GaSnBi (Cm) was studied in DFT (PBEsol) (remark: doubtful: the k-mesh, or the interpolation on it, may be too coarse), where its unit cell dimension a equals 4.859 Å, its lattice parameter b equals 4.872 Å, its lattice parameter c equals 6.783 Å, its mass density equals 8.784 g/cm^3, its mean distance to the closest neighbouring atom equals 3.077 Å and its average distance d_avg from Ga to the 12 nearest atoms equals 3.218 Å. Ni31Si12 (P321) was studied in DFT (PBEsol), where its unit cell dimension a equals 6.591 Å and its lattice parameter c equals 12.123 Å. As measured, Ni31Si12 (P321) has a = 6.671 Å (trigonal P321, diffraction). chalcopyrite ZnGeP2 (I-42d) was studied in PBE0, where its unit cell dimension a equals 5.470 Å and its lattice parameter c equals 10.725 Å. When it is measured, a = 5.467, c = 10.715 Å (chalcopyrite). Within r2SCAN meta-GGA, Ti5Al2 (C2/m) (at 6 GPa) is found to have a unit cell dimension a of 9.217 Å, a lattice parameter b of 3.820 Å, a lattice parameter c of 6.333 Å, a mass density of 4.397 g/cm^3, a mean distance to the closest neighbouring atom of 2.756 Å and a shortest bond length from Al to its first coordination sphere of 2.766 Å. Ta7Mo (I4/mmm) (+1.5% biaxial strain parallel to (001)) was studied in r2SCAN meta-GGA, where its unit cell dimension a equals 4.717 Å, its lattice parameter c equals 12.91 Å, its mass density equals 15.75 g/cm^3, its mean distance to the closest neighbouring atom equals 2.843 Å, its shortest bond length from Ta to its first coordination sphere equals 2.838 Å and its maximum distance from Ta to its first-shell neighbors equals 3.336 Å. Cadmium substituting for aluminum in beta1-Cu3Al (12.5% Cd doping) was studied in r2SCAN meta-GGA, where its unit cell dimension a equals 5.812 Å, its mean dopant–neighbour distance over the 8 closest atoms equals 2.595 Å and its relative variation of the volume per atom equals 1.580 %. Ni substituting for Pt (site 1 of 2) in Co5Pt2Pd (R3m) (25% Ni) was studied in r2SCAN meta-GGA, where its unit cell dimension a equals 2.622 Å, its lattice parameter c equals 49.98 Å, its mean dopant–neighbour distance over the 12 closest atoms equals 2.552 Å and its relative variation of the volume per atom equals -2.495 %. InSb (P4/nmm) was studied in DFT (PBEsol), where its unit cell dimension a equals 4.806 Å, its lattice parameter c equals 4.768 Å, its mass density equals 7.135 g/cm^3, its mean distance to the closest neighbouring atom equals 3.001 Å and its average distance d_avg from Sb to the 4 nearest atoms equals 3.001 Å. In experiments on InSb (F-43m), the density is 5.775 g/cm³ (298 K). Within r2SCAN meta-GGA, BeHg4Te5 (I-4) (+0.8% biaxial strain parallel to (001)) is found to have a unit cell dimension a of 10.15 Å, a lattice parameter c of 6.333 Å, a mass density of 7.384 g/cm^3, a mean distance to the closest neighbouring atom of 2.657 Å, a shortest bond length from Te to its first coordination sphere of 2.476 Å and a maximum distance from Te to its first-shell neighbors of 2.839 Å. Within r2SCAN meta-GGA, Mo3RuFe8 (P3m1) is found to have a unit cell dimension a of 4.796 Å and a lattice parameter c of 7.769 Å. Within r2SCAN meta-GGA, titanium substituting for vanadium in Mg2InVO6 (R3) (1 out of 4) is found to have a unit cell dimension a of 5.156 Å, a lattice parameter c of 13.93 Å, a mean dopant–neighbour distance over the 3 closest atoms of 1.903 Å and a relative variation of the volume per atom of 0.819 %. Ga5AlP2As4 (P3m1) was studied in r2SCAN meta-GGA, where its unit cell dimension a equals 3.945 Å and its lattice parameter c equals 19.53 Å. Within r2SCAN meta-GGA, copper substituting for rhodium (14-fold site) in Rh3NiAl4 (P4/mmm) (1 out of 12) is found to have a unit cell dimension a of 2.951 Å, a lattice parameter c of 11.81 Å, a mean dopant–neighbour distance over the 14 closest atoms of 2.737 Å and a relative variation of the volume per atom of -0.069 %. CsCuS6 (P-1) was studied in optB86b-vdW, where its unit cell dimension a equals 7.062 Å, its lattice parameter b equals 10.668 Å, its lattice parameter c equals 11.161 Å, its interaxial angle alpha equals 74.58 deg, its unit cell parameter beta equals 86.81 deg and its γ equals 78.46 deg. YbPdAs (P-62m) (at 4 gigapascals) was studied in r2SCAN meta-GGA (remark: doubtful: the pseudopotential, basis or grid may have caused an error), where its unit cell dimension a equals 6.741 Å, its lattice parameter c equals 4.148 Å, its mass density equals 10.81 g/cm^3, its mean distance to the closest neighbouring atom equals 2.696 Å, its shortest bond length from Pd to its first coordination sphere equals 2.614 Å and its maximum distance from Pd to its first-shell neighbors equals 3.231 Å. Experimentally, YbPdAs (hexagonal ZrNiAl-type, P-62m) at ambient pressure has a = 6.963, c = 3.917 Å (4 K, powder neutron diffraction). Within r2SCAN meta-GGA, AlB4N5 (I-4) (+3% biaxial strain parallel to (001)) is found to have a unit cell dimension a of 6.123 Å, a lattice parameter c of 3.722 Å, a mass density of 3.338 g/cm^3, a mean distance to the closest neighbouring atom of 1.621 Å, a shortest bond length from B to its first coordination sphere of 1.593 Å and a maximum distance from B to its first-shell neighbors of 1.642 Å.